The electron affinity of potassium (K) is 48 kJ/mol. Radon (Rn) has no positive electron affinity: its atomic anion is unbound. Neon (Ne) has no positive electron affinity: its atomic anion is unbound. For germanium (Ge), the electron affinity is 119 kJ/mol.